DFT results

r2SCAN+rVV10 shifted to the HSE06 gap gives RbI2Br (space group Cm) a refractive index n (λ → ∞) of 2.12, an ε∞ of 4.50, a real part of the complex refractive index at 589 nm of 2.31, an optical birefringence (λ → ∞) of 1.018, a birefringence (λ = 589 nm) of 1.362 and a lowest photon energy with direct absorption coefficient α_dir ≥ 1 μm⁻¹ of 2.88 eV.

DFT-r2SCAN gives ordered Ba0.5Sr0.25Ca0.25 (space group #47) a Ba–Ba nearest-neighbor distance of 4.17 angstrom and a nearest-neighbour bond length d(Sr–Ca) of 4.17 angstrom.

DFT-r2SCAN predicts that Au4Ag3Ca2 (space group #69) has a real part of the dielectric function at 633 nm of -13 and an imaginary dielectric function ε2(633 nm) of 12.

DFT-r2SCAN gives wurtzite CdTe (+0.5% uniaxial deformation along [0001]) (remark: without LO-TO splitting) a top zone-centre optical mode of 141 cm⁻¹. In experiments on unstrained CdTe (F-43m), the highest zone-centre phonon is 141 cm⁻¹ (Raman scattering).

r2SCAN+rVV10 gives Re(10-11) (P63/mmc) on top of MgTiO3(01-12) (R-3) a shortest interatomic distance across the interface of 1.98 angstrom and an interface dipole of 1.26 eV.

DFT-r2SCAN gives Sc6GaAs2 (space group P-62m) a wavelength of the dip in reflectivity of 420 nm and a reflectivity at the bottom of the spectral dip of 34 %.

DFT-PBEsol gives In2Au3Tb (space group #194) (wavelength: 633, thickness: 10) a volume-normalized absorption cross-section of a small spherical particle in water, averaged over λ = 400–700 nm of 13.9 μm² per μm³, a volume-normalized absorption cross-section of a small spherical particle in water, averaged over λ = 700–1350 nm of 2.8 μm² per μm³ and an average interband ε2 from 800 to 2500 nm of 52.4.

DFT-r2SCAN predicts that Sn4Cu4Er3 (space group #71) has an imaginary part of the dielectric constant due to interband transitions at 3 eV of 18 and an imaginary part of the dielectric constant due to interband transitions at 5 eV of 8.6.

DFT-r2SCAN predicts that W3Mo2N5 (space group Cm) (-1% biaxial strain in the (001) plane) has a volume of 10.1 Å³ per atom.

r2SCAN+rVV10 predicts that C4H7BF2N2O2 (space group #14) has an average C Bader charge of 0.67 e, an average H Bader charge of 0.09 e, an average B Bader charge of 2.48 e, an average O Bader charge of -1.12 e, an average N Bader charge of -0.91 e and an average F Bader charge of -0.86 e.

r2SCAN+rVV10 gives C14H19NO4S (space group P21) a S quadrupolar coupling magnitude of 46.9 MHz and a highest pure quadrupole resonance frequency of sulfur of 24.7 MHz.

HSE06 with spin–orbit coupling predicts that ZrAs2 (space group #62) has a c-axis Seebeck coefficient αc (undoped, T = 300 K) of -11 μV/K, a c-axis Seebeck coefficient αc (undoped, T = 600 K) of -14 μV/K and a c-axis Seebeck coefficient αc (undoped, T = 900 K) of -12 μV/K.

r2SCAN with HSE06 band edges gives a zinc monovacancy in ordered Mg0.25Hg0.25Zn0.5S (space group #121) (remark: further charges may be stable) a FWHM at 300 K of the luminescence from electron capture by a centre of charge -1 of 0.41 eV.

DFT-r2SCAN gives GaNiMo (space group #74) a bare conduction-electron plasma energy Ep of 3.54 eV, a minimum principal-axis bare plasma energy ħω_p,min of 3.28 eV, a lowest plasmon excitation energy of 19.83 eV, a −ε′/ε″ (633 nm) of 0.01, an opaque-surface solar absorptance α_sol of 39 % and a T_vis of a 10 nm film of 17 %.

GW (G0W0 from r2SCAN) gives CdZnSe2 (space group Cm) a theoretical VBM–CBM gap of 2.08 eV. Experimentally, CdZnSe2 (alloy, F-43m) has a band gap of 2.1 eV (experimental value quoted from Adachi's 2009 compilation).

r2SCAN+U gives RbMoS2O8 (space group #147) a TC of 4.7 K, a MFA critical temperature Tc of 9.8 K, a paramagnetic Curie–Weiss temperature of 9.8 K and a magnon band width of 2.5 meV.

r2SCAN with spin–orbit coupling predicts that HgRbCs2F5 (space group #71) has a spin splitting ΔEVB of 0.00 meV, a valence-band linear Rashba/Dresselhaus spin-splitting coefficient of 0.00 eV Å, a conduction-electron spin splitting of 0.00 meV and a conduction-band spin-splitting coefficient α of 0.00 eV Å.

DFT-r2SCAN predicts that half-Heusler HfIrAs (space group F-43m) has an average Hf Bader charge of 1.80 e, an average Ir Bader charge of -1.39 e and an average As Bader charge of -0.41 e.

DFT-PBEsol gives Li2SiSSe2 (space group #44) (fixed Li2GeSSe2 cell) a lowest ω_opt(Γ) (< 0 if imaginary) of 46.94 cm⁻¹.

DFT-r2SCAN gives BaAuIn2Si (space group I4mm) a ratio of absorption cross-section to particle volume for a small sphere suspended in water at wavelengths of 400 to 700 nm of 13 μm²/μm³ and a ratio of absorption cross-section to particle volume for a small sphere suspended in water at wavelengths of 700 to 1350 nm of 6.2 μm²/μm³.

Boltzmann equation in r2SCAN gives chalcopyrite MgGeAs2 (temperature: 100) an average lattice thermal conductivity at 100 K from the Boltzmann transport equation with r2SCAN of 64.49 W/m·K, a lowest directional κL at 100 K (r2SCAN, phonon BTE) of 61.87 W/m·K, an anisotropy factor κ_lat(max)/κ_lat(min) at T = 100 K from the BTE with the r2SCAN meta-GGA of 1.13, a ⟨Γ/ω⟩ (phonon BTE, r2SCAN, 100 K) of 0.14 % and an off-diagonal share of the lattice thermal conductivity at 100 K from r2SCAN Boltzmann transport of 0.31 %.

r2SCAN with spin–orbit coupling predicts that holes in WAg3O3F3 (space group #146) has a maximum S²σ/τ at 300 K of 14 ×10¹⁰ W/(m K² s), a maximum S²σ/τ at 600 K of 20 ×10¹⁰ W/(m K² s) and a maximum S²σ/τ at 900 K of 19 ×10¹⁰ W/(m K² s).

DFT (LDA) gives AlGa2AsN2 (space group #20) (remark: doubtful: it includes the strain energy of another functional's geometry) an enthalpy of formation of -0.53 eV per atom.

DFT-r2SCAN predicts that Sn4Fe2La3 (space group #12) has a highest spin moment in any atom-centred sphere of 2.85 μB.

DFT-r2SCAN gives ordered Sr0.5Ca0.5MoO4 (space group #119) a hole effective mass in the ab plane of 5.4 mₑ and a m*h,∥c of 9.3 mₑ.

r2SCAN+rVV10 predicts that PtTl2I4Br2 (space group #12) has a volume of 33.7 Å³ per atom.

DFT-r2SCAN predicts that Au2Pd4La (space group #139) has a modulus of rigidity of 34.1 GPa, a Young's modulus (Y) of 94.6 GPa, a Poisson coefficient of 0.39, a density of 12.5 g/cc, an inverse volume compressibility of 139 GPa and a universal anisotropy of 0.90.

HSE06 with spin–orbit coupling gives TaSb2 (space group C2/m) an intrinsic conductivity per relaxation time σ/τ at 300 K along the least conductive axis of 12 ×10¹⁸ per Ω m s, an intrinsic conductivity per relaxation time σ/τ at 600 K along the least conductive axis of 18 ×10¹⁸ per Ω m s and an intrinsic conductivity per relaxation time σ/τ at 900 K along the least conductive axis of 24 ×10¹⁸ per Ω m s.

TASK predicts that Rb2LiAuH6 (space group I4/mmm) (-0.5% uniaxial strain along [100]) has a theoretical VBM–CBM gap of 3.73 eV.

DFT-r2SCAN gives Ir6Cr5Si (space group #71) a resistivity × MFP, worst axis of 52.0 ×10⁻¹⁶ Ω m².

DFT-HSE06 gives ordered Cs0.5K0.5C(0 1 0) (space group #62) (11.7 Å thick film) a surface IP of 4.08 eV.

r2SCAN+rVV10 predicts that WKRb2S4 (space group #82) has a nearest-neighbour bond length d(W–S) of 2.24 angstrom, a nearest-neighbour bond length d(K–S) of 3.02 angstrom and a nearest-neighbour bond length d(Rb–S) of 3.18 angstrom.